Researchers measured CaZnSn (P63mc, 6 atoms per cell, diffraction) and found that its cell volume is 143.1 Å³.
When Cd4SiS6 (Cc, Z = 4, diffraction) is measured, the cell volume is 1002 Å³.
Researchers measured ZnTiO3 (ilmenite, R-3, hexagonal axes, Z = 6) and found that its cell volume is 311.3 Å³.
When Cs2PO3F (Pnma, 28 atoms per cell, 100 K, diffraction) is measured, the cell volume is 578.3 Å³.
When ScAs (NaCl type, Fm-3m, 8 atoms per cell) is measured, the cell volume is 164.6 Å³.
When YAs (Fm-3m, Z = 4, diffraction) is measured, the cell volume is 193.7 Å³.
When NaAuS2O8 (P21/c, 24 atoms per cell, diffraction) is measured, the cell volume is 328.2 Å³.
Researchers measured C10H14Cl2CoN2O2 (P-1, 31 atoms per cell, 293 K, diffraction) and found that its cell volume is 315.6 Å³.